Calculated properties

Fe3Co2 (#139), +0.75% (001) biaxial strain by DFT (PBEsol) → volume 11.1 Å³ per atom
4H diamond (carbon) by r2SCAN+D3 → volume 5.6 Å³ per atom [observed: C (Fd-3m): volume = 5.67 Å³/atom (283 K, diffraction)]
GeSi3 (#156), -1% (0001) biaxial strain by DFT (PBE) → volume 20.9 Å³ per atom
FeTaSe3 (P21/m) by r2SCAN+rVV10 → volume 21.9 Å³ per atom
Pt (Fm-3m), no spin by DFT (r2SCAN) → volume 15.3 Å³ per atom [observed: Pt (Fm-3m): volume = 15.09 Å³/atom (diffraction)]
MoPd3Cu2H (Pmm2) by DFT (r2SCAN) → volume 12.4 Å³ per atom
YTaSe4 (#13) by DFT (PBEsol) → volume 24.2 Å³ per atom
Zn3CdS4 (#215) by PET-OMAD-S (machine-learned potential) → volume 20.5 Å³ per atom
ThPdSn (F-43m) by DFT (r2SCAN) → volume 26.0 Å³ per atom
SbCl3 (Pnma) by r2SCAN+rVV10 → volume 28.2 Å³ per atom
Ba2Cu2Ga (#166) by DFT (r2SCAN) → volume 31.1 Å³ per atom
gaspéite (nickel carbonate) by DFT (PBE) → volume 9.2 Å³ per atom [observed: volume = 8.98 Å³/atom (diffraction)]
CdCSe3 (R-3c) by DFT (r2SCAN) → volume 23.6 Å³ per atom
FrTlLu2Se4 (#187) by HSEsol → volume 29.0 Å³ per atom
SrSnTe2 (#123) by DFT (LDA) → volume 32.8 Å³ per atom
YGaWO6 (P312) by DFT (r2SCAN) → volume 12.2 Å³ per atom